{"compound": "Mg2ZnO3", "space_group": "P3m1", "system": "at 12 GPa", "method": "LDA", "mean atomic volume [Å³ per atom]": 10.2}
{"compound": "cubic Cu3O3Sc", "space_group": "No. 214", "method": "r2SCAN", "mean atomic volume [Å³ per atom]": 14.6}
{"compound": "L12 InMg3", "experiment": "superconducting temperature = 2.2 K (AuCu3 type)", "method": "r2SCAN", "EPC constant λ": 0.37, "percentage of the electron-phonon coupling constant λ from the three lowest branches [%]": 52, "critical temperature for superconductivity [K]": 0.13, "superconducting Tc from anisotropic theory [K]": 0.14, "McMillan superconducting critical temperature [K]": 0.16, "Allen–Dynes T_c [K]": 0.16}
{"compound": "tetragonal La2MgSn8", "space_group": "No. 123", "system": "119Sn Mössbauer spectroscopy", "method": "r2SCAN", "⟨δ⟩ relative to CaSnO3 or SnO2 [mm/s]": 2.52}
{"compound": "tetragonal CoGa2MnRh2Ti2", "space_group": "No. 115", "method": "r2SCAN", "remark": "metallic, and in good metals electrons carry most of the heat", "Pugh's ductility index (B/G)": 2.39, "speed of sound (longitudinal) [km s⁻¹]": 5.51, "v_t [km s⁻¹]": 2.85, "Debye velocity [km s⁻¹]": 3.20, "Debye temperature T_D [K]": 397, "minimal lattice thermal conductivity (k_min) [W/mK]": 1.1}
{"compound": "rhombohedral GeO4Zn2", "system": "(11-20) face, terminated by O over 2 O, from the bulk band edges", "method": "r2SCAN", "surface ionization energy [eV]": 8.13}
{"compound": "Y2CoRhO6", "space_group": "P21/c", "method": "r²SCAN+U", "principal EFG component V_zz at the Rh site [×10²¹ V/m²]": -2.91, "EFG asymmetry parameter η at the Rh site": 0.76}
{"compound": "Sr3Ir2As4", "space_group": "C2/m", "method": "r2SCAN", "real relative permittivity (n² − k²) at 633 nm": -0.36, "imaginary relative permittivity (2nk) at 633 nm": 12}
{"compound": "tetragonal O6ScSr2Ta", "space_group": "No. 123", "system": "[001] axis strained uniaxially by +1.5%", "method": "r2SCAN", "strain averaged over the two transverse directions [%]": -0.256}
{"compound": "CsMg4Sb2As", "space_group": "P4/mmm", "method": "r²SCAN+rVV10 shifted to the HSE06 gap", "ordinary refractive index at 589 nm": 3.21, "c-axis refractive index at 589 nm": 3.11}
{"compound": "monoclinic Cu4Ga2Ti3", "space_group": "No. 12", "method": "r2SCAN", "incompressibility [GPa]": 136}
{"compound": "tetragonal AlMn2", "space_group": "No. 139", "system": "rhenium replacing manganese (Re(Mn)), 1-in-18 replacement", "method": "PBEsol", "substitution energy [eV]": 0.33}
{"compound": "monoclinic Ag2O7P2", "space_group": "No. 12", "method": "HISS", "lowest zone-center optical phonon frequency (negative if imaginary) [1/cm]": -48.87}
{"compound": "Tb4Co2C3", "space_group": "P2/m", "system": "(10-2) surface", "method": "r2SCAN", "work function [eV]": 3.76}
{"compound": "tetragonal AgAs2P", "space_group": "No. 122", "system": "(102) face", "method": "r²SCAN+rVV10", "remark": "may be polar", "E_surf [J/m^2]": 0.54}
{"compound": "hcp Ti", "system": "+2% [0001] uniaxial strain, lateral dimensions fixed", "method": "GFN1-xTB (tight binding)", "total energy per atom referenced to zero strain [meV/atom]": 6.187, "uniaxial stress (tension positive) [GPa]": 4.315}
{"compound": "BaSrZr2O6", "space_group": "Cmmm", "method": "r2SCAN", "remark": "has imaginary modes", "electronic dielectric constant": 4.36, "index of refraction (n)": 2.09, "birefringence": 0.010, "normal-incidence reflectivity from ε_∞": 0.124, "optical polarizability [Å³ per formula unit]": 18.3, "largest ω_LO among the polar modes [1/cm]": 717}
{"compound": "CrH3", "space_group": "Pm-3m", "method": "r²SCAN-L", "mean density of states in a window of roughly ±0.2 eV centred on E_F [states/eV per atom]": 0.228, "⟨v_F⟩ [10⁵ m/s]": 4.761, "spin polarization P close to the Fermi level [%]": -15.76, "largest local spin magnetic moment μ_spin [Bohr magnetons]": 2.564}
{"compound": "trigonal GaGeLa", "space_group": "No. 156", "method": "r2SCAN", "elastic modulus c11 [GPa]": 146, "elastic modulus c12 [GPa]": 36.3, "elastic modulus c13 [GPa]": 44.5, "elastic modulus c33 [GPa]": 94.6, "elastic modulus c44 [GPa]": 63.0, "elastic modulus c14 [GPa]": -19.1}
{"compound": "monoclinic O2Ta", "space_group": "No. 14", "experiment": "O2Ta (P42/mnm): band gap = 0.3 eV (film, spectroscopic ellipsometry)", "method": "HSE06", "theoretical smallest direct band-gap energy E_g,dir [eV]": 1.37, "theoretical E_g (with SOC) [eV]": 0.92, "theoretical spin-orbit-corrected direct band-gap energy [eV]": 1.34}
{"compound": "popovite (As2Cu5O10)", "method": "r2SCAN", "hole mass 24° off the c-axis [m_0]": 2.7, "valence-band hole effective mass at an angle of 48° to a [m_0]": 4.7}
{"compound": "CaAu4Al2", "space_group": "I4/mmm", "method": "r2SCAN", "plasma frequency [eV]": 5.64, "√⟨v_F²⟩ [×10⁵ m/s]": 8.86, "λ × ρ_0 [×10⁻¹⁶ Ω m²]": 14.3, "lowest Drude plasma frequency [eV]": 4.97, "maximum plasma frequency [eV]": 5.94, "resistivity × MFP along the best axis [×10⁻¹⁶ Ω m²]": 12.8}
{"compound": "BeTe", "space_group": "F-43m", "system": "Te vacancy", "method": "r²SCAN with HSE06 band edges", "remark": "further charges may be stable", "zero-phonon line energy E_ZPL for capture of a hole by the defect with charge 0 [eV]": 1.42, "structural relaxation energy after a defect of charge 0 captures a hole [eV]": 0.66, "mean energy of the phonons coupled to hole capture by a centre of charge 0 [meV]": 36, "HR factor S, lower limit (h⁺ capture, charge state 0)": 18.2, "classical activation energy for non-radiative capture of a hole by the defect with charge 0 [eV]": 0.22, "PL peak position for radiative hole capture by the 0 charge state [eV]": 0.76}
{"compound": "triclinic Ag7MgZn4", "space_group": "No. 2", "method": "r2SCAN", "elastic modulus c11 [GPa]": 134, "elastic modulus c12 [GPa]": 71.8, "elastic modulus c13 [GPa]": 75.7, "elastic modulus c22 [GPa]": 164, "elastic modulus c23 [GPa]": 57.3, "elastic modulus c33 [GPa]": 167}